| Formula | Space group | Case | Method | Remark | Result | expt. |
|---|---|---|---|---|---|---|
| PaSnCl$_6$ | R$\bar{3}$, rhombohedral | - | r²SCAN+rVV10 | - | volume 30 Å3/atom | - |
| HfTiMnFe | P4mm | - | r2SCAN | - | EFG V$_{zz}$ (Fe) 0.27 ×10²¹ V/m²; Fe-site field-gradient asymmetry parameter 0.00 | - |
| Sr$_2$PdSn$_8$ | P4/mmm, tetragonal | - | r2SCAN | - | single-crystal elastic constant C11 80.4 GPa; single-crystal elastic constant C12 37.7 GPa; single-crystal elastic constant C13 36.3 GPa; single-crystal elastic constant C33 83.0 GPa; single-crystal elastic constant C44 22.7 GPa; single-crystal elastic constant C66 29.3 GPa | - |
| SrMg$_2$P$_2$ | P$\bar{3}$m1, trigonal | - | diffusion Monte Carlo on cohesion (with LDA's fixed nodes, against r²SCAN+rVV10) | - | change in cohesive energy on going from DFT to diffusion QMC -0.25 eV per atom | - |
| cubic Laves phase LuAl$_2$ | - | - | PBE0 | - | a-axis length 7.739 Å | a = 7.744 Å (powder XRD) |
| TlAcI | R$\bar{3}$m, rhombohedral | at 600 K | r²SCAN+rVV10 | - | phonon frequency below which 50% of the heat is carried for a grain size of 100 nm 28 cm⁻¹; phonon frequency below which 90% of the heat is carried for a grain size of 100 nm 87 cm⁻¹ | - |
| BaLaNi$_2$ | Amm2, orthorhombic | - | r2SCAN | - | average Ba Bader charge 1.00 e; average La Bader charge 1.07 e; average Ni Bader charge -1.03 e | - |
| Cu2ZnGa | Pmmn | - | r2SCAN | - | Cu 3d partial density of states at the Fermi level per eV per Cu atom 0.078; Zn 3d partial density of states at the Fermi level per eV per Zn atom 0.009; Ga 4s partial density of states at the Fermi level per eV per Ga atom 0.062; Ga 4p partial density of states at the Fermi level per eV per Ga atom 0.37 | - |
| W3Ta on amorphous Al2O3 | - | - | r2SCAN | a learned potential made the glass | workfunction of the detached gate metal 4.163 eV; work per unit area to separate the interface without relaxation 2.922 J m-2 | - |
| TiNb$_5$Ir$_2$ | P$\bar{4}$m2, tetragonal | (100) surface plane, top layer Nb, then Nb$_2$Ir | r2SCAN | - | work function φ 3.8 eV | - |
| Zr2CrGe2 | P4/mbm | double counting: fixed, bands: r2scan, kelvin: 600 | r²SCAN+DMFT at 600 K with a fixed double counting | - | percentage of magnetic-ion-derived states at the poorer edge of the DMFT gap E$_g$, reported as 0 if E$_g$ is zero or set by a wide band 0.00 % | - |
| MgIn$_3$Ga$_3$ | R$\bar{3}$, rhombohedral | - | r2SCAN | - | Ga–Ga nearest-neighbor distance 2.93 Å; In–Ga nearest-neighbor distance 2.97 Å; Mg–Ga nearest-neighbor distance 2.97 Å | - |
| TaFeNiRh | Pmmm, orthorhombic | - | r²SCAN + spin-orbit coupling | - | spin magnetization μ₀M 0.41 T | - |
| ordered Hf$_{0.25}$Ti$_{0.75}$C | Pm$\bar{3}$m, cubic | (100) surface plane, top layer HfTiC$_2$, then Ti$_2$C$_2$ | r2SCAN | - | work function φ 4.1 eV | - |
| Sc4ZrO | C2/m | - | r2SCAN | - | first-step mass gain due to Mg uptake 8.5 % | - |
| YMoO$_3$ | Pnma, orthorhombic | - | r²SCAN+U | - | EFG V$_{zz}$ (Y) -10.3 ×10²¹ V/m²; Y-site field-gradient asymmetry parameter 0.58; EFG V$_{zz}$ (Mo) 2.26 ×10²¹ V/m²; Mo-site field-gradient asymmetry parameter 0.16; Mo quadrupolar coupling constant C$_Q$ (absolute value) 1.20 MHz; position of the highest-frequency peak in the molybdenum NQR spectrum 0.359 MHz | - |
| CsLi2VO4 | I-42m | - | MS2 | - | m$_e$* 3.14 m_e | - |
| Ca$_{11}$Fe$_2$N$_{10}$ | Cm, monoclinic | - | r²SCAN shifted to the HSE06 gap | - | n$_∞$ 2.33; ε$_{inf}$ 5.45; refractive index at a wavelength of 589 nm 2.69; long-wavelength birefringence 0.203; birefringence Δn at 589 nm 0.353; threshold energy for direct absorption of 1 per micrometer 2.09 eV | - |
| HfTiPd2Cu2Al2 | P-4m2 | - | PBEsol | - | electrical resistivity at 300 K 45 uOhm cm | - |
| Ag2O3 | Fdd2 | Co on Ag's site, in equilibrium with the phases into which the crystal would decompose | r²SCAN with HSE06 band edges | further charges may be stable | formation energy at the VBM for charge state 0 1.02 eV | - |
| non-crystalline B$_{68}$H$_{32}$ (1.469 g/cm3) | - | - | r²SCAN+rVV10 | a learned potential made the glass | harmonic phonon specific heat at 100 K 0.221 J/(g K); harmonic phonon specific heat at 150 K 0.459 J/(g K); harmonic phonon specific heat at 200 K 0.754 J/(g K); harmonic phonon specific heat at 250 K 1.06 J/(g K); harmonic phonon specific heat at 300 K 1.34 J/(g K); harmonic phonon specific heat at 400 K 1.79 J/(g K) | - |
| GaSe2 | P-1 | (001) surface | r²SCAN+rVV10 | - | surface energy σ 0.3 J m-2 | - |
| InGa$_3$N$_2$As$_2$ | R3m, rhombohedral | - | PBEsol | - | stiffness matrix element C33 179.4 GPa; stiffness matrix element C44 25.98 GPa; ν (Hill average) 0.345; empirically estimated Vickers hardness 4.458 GPa; isotropic aggregate V$_P$ 4.596 km s⁻¹; isotropic aggregate V$_S$ 2.238 km s⁻¹ | - |
| RbSr$_2$SbCl$_8$ | P2/m, monoclinic | - | r²SCAN+rVV10 | - | mean Bader basin volume V$_{Bader}$ of Rb 27.1 Å³; mean Bader basin volume V$_{Bader}$ of Sr 19.7 Å³; mean Bader basin volume V$_{Bader}$ of Sb 18.7 Å³; mean Bader basin volume V$_{Bader}$ of Cl 35.4 Å³ | - |
| C22H12S4 | P-1 | at 1 GPa | r²SCAN+D3(BJ) | - | m$_e$* 3.00 m_e | - |
| NaRa$_2$PuO$_6$ | Fm$\bar{3}$m, cubic | - | r2SCAN | - | energy offset ΔE to the next same-spin valence band 0.00 eV | - |
| La$_8$Ge$_3$SbTe$_4$ | R$\bar{3}$m, rhombohedral | - | r²SCAN+rVV10 | - | N(E$_F$) including spin-orbit coupling 0.20 per eV per atom | - |
| AgHgInSe$_3$ | C222$_1$, orthorhombic | temperature: 600, bands: hse06, carriers: electrons, doping: 19 | perturbation theory (r²SCAN) | - | ε$_∞$ (AMSET input) 7.9 | - |
| AmBrF | P4/nmm, tetragonal | - | r²SCAN shifted to the HSE06 gap | - | n$_∞$ 2.06; ε$_{inf}$ 4.25; refractive index at a wavelength of 589 nm 2.16; long-wavelength birefringence 0.069; birefringence Δn at 589 nm 0.095; threshold energy for direct absorption of 1 per micrometer 2.71 eV | - |
| Y3CuO6 | P-1 | N on O's site, site 2i at 0.15 0.29 0.39, in equilibrium with the phases into which the crystal would decompose | r²SCAN with HSE06 band edges | - | formation energy at the VBM for charge state +3 1.76 eV; formation energy at the VBM for charge state +2 2.11 eV; formation energy at the VBM for charge state 0 5.62 eV; formation energy at the VBM for charge state -1 7.63 eV | - |
| Mg$_6$Cu$_2$Ag | Immm, orthorhombic | - | r2SCAN | - | real permittivity ε′ at 633 nm -25; imaginary relative permittivity (2nk) at 633 nm 13 | - |
| Co$_2$Pd | Fd$\bar{3}$m, cubic | - | r2SCAN | - | μ_Co 2.09 μ_B; μ_Pd 0.26 μ_B | - |